## BaPdRuGe2 (barium palladium ruthenium germanide) (#119)
MACE-MPA-0 (machine-learned potential) results
energy of formation: -0.56 eV per atom

## Mg2Au intermetallic (#62)
r2SCAN results
colour CIELAB (L*): 91
colour CIELAB (a*): -1
colour CIELAB (b*): 4
colour CIELAB (C*): 4

## Sr2Fe2O5 (strontium iron oxide) (#46), T/K = 300
r2SCAN+U results
median free path (heat carriers): 25 nm
median speed (heat carriers): 3.1 km/s
median lifetime (heat carriers): 8.1 ps

## lambda-MnO2
r2SCAN+U results
volume: 10.9 Å³ per atom
observed: MnO2 (P42/mnm): volume 9.21 Å³/atom (diffraction)

## ordered Sr0.9375Ca0.0625 (#123)
r2SCAN results
hydrostatic bulk modulus: 12.3 GPa

## CaZnF4 (calcium zinc fluoride) (#141)
r2SCAN results
static permittivity: 7.5

## Pnma NiGe(001) on P63/mmc BN(0001)
r2SCAN+rVV10 with HSE06 band edges results
remark: this method failed a lab check: a barrier's change between two metals on one substrate
electron barrier: 2.83 eV
hole barrier: 2.69 eV

## GeHgSe (#67)
r2SCAN+rVV10 results
ratio of the second-greatest to the greatest of the three principal plasma energies: 0.84
share of sunlight that a flat surface absorbs: 43 %
transmittance of daylight through a film 10 nm thick: 13 %
plasmonic quality −ε1/ε2 at 633 nm: 0.01
reflectance at 633 nm: 58 %
contrast of the reflectance between polarisations at 633 nm: 40 points

## glassy Sb32Ge5Se63
r2SCAN+rVV10 results
remark: a learned potential made the glass; this method failed its lab check; its conductivities tend to be low
Allen-Feldman thermal conductivity at 300 K: 0.166 W/(m K)
thermal diffusivity at 300 K: 0.126 mm²/s

## Ca2Al(SO4)2ClF2·4H2O (#87)
r2SCAN results
bulk modulus: 46 GPa

## RuIr2Ga3 intermetallic (#65)
r2SCAN results
states at the Fermi level per eV per atom of its element (Ru 4d): 0.31
states at the Fermi level per eV per atom of its element (Ir 5d): 0.21
states at the Fermi level per eV per atom of its element (Ga 4s): 0.018
states at the Fermi level per eV per atom of its element (Ga 4p): 0.077

## In4N3Sb (#215)
HISS results
remark: doubtful: it includes the strain energy of another functional's geometry
energy of mixing from InSb and InN in the F-43m structure: 405.0 meV/atom

## LaAg2In3 (Immm)
r2SCAN results
colour CIELAB (L*): 84
colour CIELAB (a*): 1
colour CIELAB (b*): 5
colour CIELAB (C*): 5

## Sr2PtGa3 intermetallic (#194)
r2SCAN results
absorption of a small sphere in water (400 to 700 nm): 17 μm²/μm³
absorption of a small sphere in water (700 to 1350 nm): 5.8 μm²/μm³

## Tl2GaVCl6 (thallium gallium vanadium chloride) (#2)
r2SCAN+U+rVV10 shifted to the HSE06 gap results
refractive index at 589 nm (at 37° from b): 2.20
refractive index at 589 nm (at 54° from b): 2.40
refractive index at 589 nm (at 26° from a): 2.48

## V2O5 (vanadium oxide) (#139), lattice parameters set to Nb2O5 values
PBEsol results
net moment: 0.00 μB per atom

## La2AlSi (lanthanum aluminum silicide) (#26), (010) facet, 6.1 Å slab
HSE06 results
work function: 3.17 eV

## B2 YbZn
r2SCAN results
permittivity at 633 nm (ε1): -6.1
permittivity at 633 nm (ε2): 8.7

## Hf5Co2Au intermetallic (#140), Cu_Au, site fraction 1/4
AM05 results
remark: doubtful: it includes the strain energy of another functional's geometry
substitution energy: 1.10 eV

## Ge2MnO6Sr (#15)
HSE06 results
energy of formation: -2.13 eV per atom

## ordered BeSnAs0.5P1.5 (#5), T/K = 600
r2SCAN results
lattice thermal conductivity (a): 11 W/(m K)
lattice thermal conductivity (b): 12 W/(m K)
lattice thermal conductivity (c): 12 W/(m K)

## AlCl6I (#4)
r2SCAN+rVV10 results
energy of formation: -1.10 eV per atom

## ordered BaPt2Sn1.5Ge0.5 (#115)
r2SCAN results
electrons per atom (filled shells, Ba 5p): 6.0
band centre from the Fermi level (filled shells, Ba 5p): -13.33 eV
electrons per atom (filled shells, Pt 5d): 9.1
band centre from the Fermi level (filled shells, Pt 5d): -3.27 eV
electrons per atom (filled shells, Sn 5s): 1.5
band centre from the Fermi level (filled shells, Sn 5s): -7.57 eV

## TiNiZn2 (I4/mmm)
r2SCAN results
permittivity at 633 nm (ε1): 2.2
permittivity at 633 nm (ε2): 20